| Compound | Space group | System | Theory | Remark | Calculated bandgap energy [eV] | expt. |
|---|---|---|---|---|---|---|
| Ti4InO3 | P63/mmc | - | MVS | - | 0.00 | - |
| NpAsTe | P4/nmm | +2% uniaxial strain along [001] | HSE06 hybrid DFT | - | 0.00 | - |
| Ba2AuBi | Fm-3m | - | HSE06 hybrid DFT | - | 0.78 | - |
| KSrGeO3F | P-6m2 | - | GW (G0W0@PBE) | - | 5.17 | - |
| C12H14N4O5 | P-1 | - | HSE06 hybrid DFT | - | 2.82 | - |
| NaGe2N3 | Cmc21 | - | HSE06 hybrid DFT | - | 4.01 | - |
| C38H40Cl6N6O2S2 | P-1 | at 2 GPa | r²SCAN+D3(BJ) | doubtful: the cell isn't fully relaxed | 0.68 | - |
| scheelite dysprosium orthovanadate | - | - | HSE06 hybrid DFT | 4f levels left out | 4.36 | DyVO4 (I41/amd): band gap 3.72 eV (powder, diffuse reflectance) |
| orthorhombic zinc germanium dinitride | - | - | HSE06 hybrid DFT | - | 3.28 | band gap 3.4 eV (photoluminescence) |
| RbAuC2 | P4/mmm | -4.5% uniaxial strain along [001], other dimensions held | rMGGAC | - | 1.97 | - |
| C15H10ClFO | P-1 | - | HSE06 hybrid DFT | - | 2.95 | - |
| manganese pyroantimonate | Fd-3m | - | HSE06 hybrid DFT | - | 1.68 | - |
| A15 Mo3Si | Pm-3n | - | HSEsol | - | 0.00 | band gap 0 eV (a metal, no gap) |
| Fe3Zn | P4/mmm | - | DFT-LDA | - | 0.00 | - |
| delafossite LuAgO2 | R-3m | - | r2SCAN meta-GGA | - | 2.48 | - |
| Au2CdGeSe2Te2 | Fmm2 | - | r2SCAN meta-GGA | - | 0.00 | - |